Cu3O in P-31m / HSE06 (remark: without LO-TO splitting) / maximum zone-center phonon frequency (no LO-TO splitting): 439 cm-1
Fe6C3N2 in R-3m / r2SCAN / theoretical E_gap: 0.00 eV
vanadium(II) oxide in Pmmn / HSEsol / average volume per atom: 9.5 Å3/atom; vs lab value: VO (Fm-3m): volume 8.74 Å³/atom (diffraction)
rhodium sesquioxide in R-3c, no spin / r2SCAN / theoretical E_gap: 0.98 eV; vs lab value: Rh2O3 (I, R-3c): band gap 1.4 eV
VP2S6 in P1 / r2SCAN+rVV10 / electron affinity of the monolayer: 5.85 eV / monolayer total magnetic moment: 1 μB per formula unit / monolayer thickness excluding van der Waals radii: 3.17 angstrom / relaxation strain of the exfoliated layer: 0.2 % / bulk interlayer spacing: 6.29 angstrom / d_min (interlayer, atom to atom): 3.62 angstrom
NaBC in P6_3/mmc / r2SCAN / theoretical E_gap: 1.34 eV
Sc2PdGa8 in P4/mmm / r2SCAN / average volume per atom: 17.1 Å3/atom
WTe2 in P63/mmc, temperature: 300 / r2SCAN+rVV10 / κph ∥ c (300 K, BTE, r2SCAN): 2.34 W m-1 K-1